1. CuFe2O8Sr3 (space group Pmm2): r2SCAN+U (remark: metallic, and in good metals electrons carry most of the heat) bulk-to-shear modulus ratio 1.90, speed of longitudinal sound waves 6.49 km/s, transverse wave speed cT 3.61 km/s, average sound speed v_avg 4.02 km/s, T_Debye 520 K, minimum lattice thermal conductivity 1.4 W/(m K)
2. Al2S2Se2Zn (space group Pm): DFT-r2SCAN ΔEf -1.04 eV atom⁻¹
3. ordered TiGe0.25Si1.75 (space group P-1): r2SCAN+rVV10 D_calc 4.45 g cm⁻³, formation energy ΔEcp relative to the most competing phases 16 meV/atom, cohesive energy of the solid 5.34 eV atom⁻¹, D(EF) 0.23 per eV per atom
4. Tl2Mn2VSe4 (space group C2/m): DFT-r2SCAN magnitude of ms(Mn) with SOC 4.01 μB, magnitude of ms(V) with SOC 2.44 μB
5. rock-salt SnP (space group Fm-3m): MS-B86bl density of states N(E) averaged over approximately EF ± 0.2 eV 0.317 states/eV per atom, Fermi-surface average of vF 14.02 10⁵ m/s
6. wurtzite ZnO (space group P63mc): HSEsol volume 11.6 Å^3/atom; vs lab value: volume 11.90 Å³/atom (293 K, diffraction)
7. CMg2 (space group Fm-3m), n-type conduction: r2SCAN + SOC (remark: The undoped crystal's own electrons and holes change the coefficient by 10 μV/K or more up to 10¹⁸ per cm³ at 900 K, and the second set's often at heavier doping and lower temperature too. Those values hang on the gap, and on giving electrons and holes the same relaxation time. r2SCAN usually makes a gap too narrow. HSE06 gives these bands a gap of 1.39 eV) S at carrier concentration 1e+18 cm⁻³ and T = 300 K -426 μV K⁻¹, S at carrier concentration 1e+19 cm⁻³ and T = 300 K -234 μV K⁻¹, S at carrier concentration 1e+20 cm⁻³ and T = 300 K -80 μV K⁻¹
8. Al2O7Rb2Sb2 (space group P-3m1), positive charge carriers (holes): HSE06 + SOC S at carrier concentration 1e+18 cm⁻³ and T = 300 K 738 μV K⁻¹, S at carrier concentration 1e+19 cm⁻³ and T = 300 K 540 μV K⁻¹, S at carrier concentration 1e+20 cm⁻³ and T = 300 K 341 μV K⁻¹, S at carrier concentration 1e+21 cm⁻³ and T = 300 K 144 μV K⁻¹
9. RbS2Ta (space group P63/mmc), wavelength: 850, thickness: 1500, diameter: 20, bias: 2, gap: HSE06, bands: hse06: HSE06, with r2SCAN's spin-orbit correction calculated energy gap of the photodiode's absorbing layer 1.12 eV
10. Ce2N2NpSe2 (space group C2/m): DFT-r2SCAN ρλ product along the least favorable axis 752 ×10⁻¹⁶ Ω m², spin polarization of the current 100 %
11. CrO6PoSb (space group P-31c): DFT-HSE06 calculated minimum direct energy gap 3.47 eV, calculated SOC-corrected band gap 2.96 eV
12. Ba3AlS5 (space group I4/mcm): r2SCAN+rVV10 average Bader volume of Ba 25.9 Å3, average Bader volume of Al 4.9 Å3, average Bader volume of S 31.8 Å3
13. Cu6TaVS8 (space group P-4m2), holes: HSE06 + SOC S at carrier concentration 1e+18 cm⁻³ and T = 600 K 687 μV K⁻¹, S at carrier concentration 1e+19 cm⁻³ and T = 600 K 490 μV K⁻¹, S at carrier concentration 1e+20 cm⁻³ and T = 600 K 295 μV K⁻¹, S at carrier concentration 1e+21 cm⁻³ and T = 600 K 121 μV K⁻¹
14. Cs4I6Sr (space group R-3c): r2SCAN+rVV10 energy above the ground-state hull 4 meV/atom, cohesive energy of the solid 3.10 eV atom⁻¹, D_calc 4.10 g cm⁻³, formation enthalpy with spin-orbit coupling -1.833 eV atom⁻¹
15. C3GdNa3O9 (space group Ama2): DFT-r2SCAN μ_0M_s 0.42 T
16. BiLaLi2Te4 (space group P2/m): HISS+SOC calculated energy band gap 1.25 eV